Simulation summary

Q: What does r2SCAN+rVV10 give for ZnAs in Pbca?
A: The lattice thermal conductivity κa at 300 K from r2SCAN BTE calculations is 3.12 W m⁻¹ K⁻¹, the lattice contribution to the thermal conductivity along b at 300 K (Boltzmann transport, r2SCAN meta-GGA) is 3.65 W m⁻¹ K⁻¹, the lattice thermal conductivity along [001] at 300 K obtained by solving the BTE with r2SCAN force constants is 3.77 W m⁻¹ K⁻¹, the thermal-conductivity-weighted median phonon mean free path at 300 K from r2SCAN BTE calculations is 97.8 nm, the κL (avg., isotopically pure, 300 K, r2SCAN-BTE) is 3.53 W m⁻¹ K⁻¹ and the 4ph scattering rate Γ_4ph normalised by the total rate for heat-carrying modes at 300 K (BTE with r2SCAN force constants) is 8.7 %.
Experiment gives ZnAs (Pbca) a thermal conductivity of 2 W/(m K) (295 K, total conductivity measured at 2-400 K).

Task: estimate the DFT (r2SCAN) result for NiCuF6 in R-3 (remark: without scattering by electrons or spins).
Answer: lattice thermal conductivity κa at 300 K from r2SCAN BTE calculations 4.85 W m⁻¹ K⁻¹, lattice contribution to the thermal conductivity along b at 300 K (Boltzmann transport, r2SCAN meta-GGA) 4.68 W m⁻¹ K⁻¹, lattice thermal conductivity along [001] at 300 K obtained by solving the BTE with r2SCAN force constants 6.16 W m⁻¹ K⁻¹, κL (avg., isotopically pure, 300 K, r2SCAN-BTE) 5.48 W m⁻¹ K⁻¹ and largest principal value of the r2SCAN BTE lattice thermal conductivity tensor at 300 K 6.88 W m⁻¹ K⁻¹

Task: estimate the DFT (r2SCAN) result for Be4Te3Se in P-4m2.
Answer: lattice thermal conductivity κa at 300 K from r2SCAN BTE calculations 44.29 W m⁻¹ K⁻¹, lattice contribution to the thermal conductivity along b at 300 K (Boltzmann transport, r2SCAN meta-GGA) 44.29 W m⁻¹ K⁻¹, lattice thermal conductivity along [001] at 300 K obtained by solving the BTE with r2SCAN force constants 30.41 W m⁻¹ K⁻¹, thermal-conductivity-weighted median phonon mean free path at 300 K from r2SCAN BTE calculations 120.7 nm, κL (avg., isotopically pure, 300 K, r2SCAN-BTE) 54.62 W m⁻¹ K⁻¹ and 4ph scattering rate Γ_4ph normalised by the total rate for heat-carrying modes at 300 K (BTE with r2SCAN force constants) 6.5 %

Q: What does r2SCAN+rVV10 give for NaCs3S2 in Ibam?
A: The lattice thermal conductivity κa at 300 K from r2SCAN BTE calculations is 0.51 W m⁻¹ K⁻¹, the lattice contribution to the thermal conductivity along b at 300 K (Boltzmann transport, r2SCAN meta-GGA) is 0.57 W m⁻¹ K⁻¹, the lattice thermal conductivity along [001] at 300 K obtained by solving the BTE with r2SCAN force constants is 0.94 W m⁻¹ K⁻¹, the thermal-conductivity-weighted median phonon mean free path at 300 K from r2SCAN BTE calculations is 8.2 nm, the κL (avg., isotopically pure, 300 K, r2SCAN-BTE) is 0.67 W m⁻¹ K⁻¹ and the 4ph scattering rate Γ_4ph normalised by the total rate for heat-carrying modes at 300 K (BTE with r2SCAN force constants) is 15.4 %.

Task: estimate the r2SCAN+rVV10 result for Hg2GeSiP4 in I-4.
Answer: lattice thermal conductivity κa at 300 K from r2SCAN BTE calculations 2.84 W m⁻¹ K⁻¹, lattice contribution to the thermal conductivity along b at 300 K (Boltzmann transport, r2SCAN meta-GGA) 2.84 W m⁻¹ K⁻¹, lattice thermal conductivity along [001] at 300 K obtained by solving the BTE with r2SCAN force constants 2.39 W m⁻¹ K⁻¹, thermal-conductivity-weighted median phonon mean free path at 300 K from r2SCAN BTE calculations 85.1 nm, κL (avg., isotopically pure, 300 K, r2SCAN-BTE) 2.75 W m⁻¹ K⁻¹ and 4ph scattering rate Γ_4ph normalised by the total rate for heat-carrying modes at 300 K (BTE with r2SCAN force constants) 25.2 %

Q: What does DFT (r2SCAN) give for wurtzite-stannite copper zinc silicon selenide?
A: The lattice thermal conductivity κa at 300 K from r2SCAN BTE calculations is 4.98 W m⁻¹ K⁻¹, the lattice contribution to the thermal conductivity along b at 300 K (Boltzmann transport, r2SCAN meta-GGA) is 4.22 W m⁻¹ K⁻¹, the lattice thermal conductivity along [001] at 300 K obtained by solving the BTE with r2SCAN force constants is 5.42 W m⁻¹ K⁻¹, the thermal-conductivity-weighted median phonon mean free path at 300 K from r2SCAN BTE calculations is 163.8 nm, the κL (avg., isotopically pure, 300 K, r2SCAN-BTE) is 4.92 W m⁻¹ K⁻¹ and the 4ph scattering rate Γ_4ph normalised by the total rate for heat-carrying modes at 300 K (BTE with r2SCAN force constants) is 12.8 %.

Q: What does r2SCAN+rVV10 give for ZnMgTeSe in R3m?
A: The lattice thermal conductivity κa at 300 K from r2SCAN BTE calculations is 14.95 W m⁻¹ K⁻¹, the lattice contribution to the thermal conductivity along b at 300 K (Boltzmann transport, r2SCAN meta-GGA) is 14.95 W m⁻¹ K⁻¹, the lattice thermal conductivity along [001] at 300 K obtained by solving the BTE with r2SCAN force constants is 11.13 W m⁻¹ K⁻¹, the thermal-conductivity-weighted median phonon mean free path at 300 K from r2SCAN BTE calculations is 115.7 nm, the κL (avg., isotopically pure, 300 K, r2SCAN-BTE) is 14.31 W m⁻¹ K⁻¹ and the 4ph scattering rate Γ_4ph normalised by the total rate for heat-carrying modes at 300 K (BTE with r2SCAN force constants) is 16.0 %.

Q: What does DFT (r2SCAN) give for CaMg2P2 in P63/mmc?
A: The lattice thermal conductivity κa at 300 K from r2SCAN BTE calculations is 6.38 W m⁻¹ K⁻¹, the lattice contribution to the thermal conductivity along b at 300 K (Boltzmann transport, r2SCAN meta-GGA) is 6.38 W m⁻¹ K⁻¹, the lattice thermal conductivity along [001] at 300 K obtained by solving the BTE with r2SCAN force constants is 5.14 W m⁻¹ K⁻¹, the thermal-conductivity-weighted median phonon mean free path at 300 K from r2SCAN BTE calculations is 16.9 nm, the κL (avg., isotopically pure, 300 K, r2SCAN-BTE) is 6.10 W m⁻¹ K⁻¹ and the 4ph scattering rate Γ_4ph normalised by the total rate for heat-carrying modes at 300 K (BTE with r2SCAN force constants) is 6.0 %.

Task: estimate the DFT (r2SCAN) result for ZrSrN2 in R-3m.
Answer: lattice thermal conductivity κa at 300 K from r2SCAN BTE calculations 4.86 W m⁻¹ K⁻¹, lattice contribution to the thermal conductivity along b at 300 K (Boltzmann transport, r2SCAN meta-GGA) 4.86 W m⁻¹ K⁻¹, lattice thermal conductivity along [001] at 300 K obtained by solving the BTE with r2SCAN force constants 3.63 W m⁻¹ K⁻¹, thermal-conductivity-weighted median phonon mean free path at 300 K from r2SCAN BTE calculations 5.1 nm, κL (avg., isotopically pure, 300 K, r2SCAN-BTE) 4.47 W m⁻¹ K⁻¹ and 4ph scattering rate Γ_4ph normalised by the total rate for heat-carrying modes at 300 K (BTE with r2SCAN force constants) 24.0 %

Task: estimate the DFT (r2SCAN) result for chalcopyrite copper aluminium ditelluride.
Answer: lattice thermal conductivity κa at 300 K from r2SCAN BTE calculations 9.91 W m⁻¹ K⁻¹, lattice contribution to the thermal conductivity along b at 300 K (Boltzmann transport, r2SCAN meta-GGA) 9.91 W m⁻¹ K⁻¹, lattice thermal conductivity along [001] at 300 K obtained by solving the BTE with r2SCAN force constants 9.78 W m⁻¹ K⁻¹, thermal-conductivity-weighted median phonon mean free path at 300 K from r2SCAN BTE calculations 151.2 nm, κL (avg., isotopically pure, 300 K, r2SCAN-BTE) 10.10 W m⁻¹ K⁻¹ and 4ph scattering rate Γ_4ph normalised by the total rate for heat-carrying modes at 300 K (BTE with r2SCAN force constants) 16.0 %
Experiment gives it a thermal conductivity of 5.6 W/(m K) (300 K, less the electrons' part) and a thermal conductivity of 3.2 W/(m K) (chalcopyrite).

Task: estimate the DFT (r2SCAN) result for Hf3GeO8 in P-43m.
Answer: lattice thermal conductivity κa at 300 K from r2SCAN BTE calculations 6.83 W m⁻¹ K⁻¹, lattice contribution to the thermal conductivity along b at 300 K (Boltzmann transport, r2SCAN meta-GGA) 6.83 W m⁻¹ K⁻¹, lattice thermal conductivity along [001] at 300 K obtained by solving the BTE with r2SCAN force constants 6.83 W m⁻¹ K⁻¹, thermal-conductivity-weighted median phonon mean free path at 300 K from r2SCAN BTE calculations 37.8 nm, κL (avg., isotopically pure, 300 K, r2SCAN-BTE) 6.85 W m⁻¹ K⁻¹ and 4ph scattering rate Γ_4ph normalised by the total rate for heat-carrying modes at 300 K (BTE with r2SCAN force constants) 5.2 %

Q: What does DFT (r2SCAN) give for Zr3GeO8 in I-42m?
A: The lattice thermal conductivity κa at 300 K from r2SCAN BTE calculations is 4.87 W m⁻¹ K⁻¹, the lattice contribution to the thermal conductivity along b at 300 K (Boltzmann transport, r2SCAN meta-GGA) is 4.87 W m⁻¹ K⁻¹, the lattice thermal conductivity along [001] at 300 K obtained by solving the BTE with r2SCAN force constants is 3.82 W m⁻¹ K⁻¹, the thermal-conductivity-weighted median phonon mean free path at 300 K from r2SCAN BTE calculations is 9.6 nm, the κL (avg., isotopically pure, 300 K, r2SCAN-BTE) is 4.55 W m⁻¹ K⁻¹ and the 4ph scattering rate Γ_4ph normalised by the total rate for heat-carrying modes at 300 K (BTE with r2SCAN force constants) is 9.0 %.

Q: What does DFT (r2SCAN) give for AlGaN2 in P3m1?
A: The lattice thermal conductivity κa at 300 K from r2SCAN BTE calculations is 213.26 W m⁻¹ K⁻¹, the lattice contribution to the thermal conductivity along b at 300 K (Boltzmann transport, r2SCAN meta-GGA) is 213.26 W m⁻¹ K⁻¹, the lattice thermal conductivity along [001] at 300 K obtained by solving the BTE with r2SCAN force constants is 133.14 W m⁻¹ K⁻¹, the thermal-conductivity-weighted median phonon mean free path at 300 K from r2SCAN BTE calculations is 528.3 nm, the κL (avg., isotopically pure, 300 K, r2SCAN-BTE) is 200.01 W m⁻¹ K⁻¹ and the 4ph scattering rate Γ_4ph normalised by the total rate for heat-carrying modes at 300 K (BTE with r2SCAN force constants) is 2.7 %.

Task: estimate the DFT (r2SCAN) result for Ga2Ca3N4 in C2/c.
Answer: lattice thermal conductivity κa at 300 K from r2SCAN BTE calculations 4.48 W m⁻¹ K⁻¹, lattice contribution to the thermal conductivity along b at 300 K (Boltzmann transport, r2SCAN meta-GGA) 4.42 W m⁻¹ K⁻¹, lattice thermal conductivity along [001] at 300 K obtained by solving the BTE with r2SCAN force constants 5.24 W m⁻¹ K⁻¹, thermal-conductivity-weighted median phonon mean free path at 300 K from r2SCAN BTE calculations 39.6 nm, κL (avg., isotopically pure, 300 K, r2SCAN-BTE) 4.75 W m⁻¹ K⁻¹ and 4ph scattering rate Γ_4ph normalised by the total rate for heat-carrying modes at 300 K (BTE with r2SCAN force constants) 10.1 %

Q: What does DFT (r2SCAN) give for In2Zn5Te8 in I-4m2?
A: The lattice thermal conductivity κa at 300 K from r2SCAN BTE calculations is 4.23 W m⁻¹ K⁻¹, the lattice contribution to the thermal conductivity along b at 300 K (Boltzmann transport, r2SCAN meta-GGA) is 4.23 W m⁻¹ K⁻¹, the lattice thermal conductivity along [001] at 300 K obtained by solving the BTE with r2SCAN force constants is 4.14 W m⁻¹ K⁻¹, the thermal-conductivity-weighted median phonon mean free path at 300 K from r2SCAN BTE calculations is 81.3 nm, the κL (avg., isotopically pure, 300 K, r2SCAN-BTE) is 4.28 W m⁻¹ K⁻¹ and the 4ph scattering rate Γ_4ph normalised by the total rate for heat-carrying modes at 300 K (BTE with r2SCAN force constants) is 12.6 %.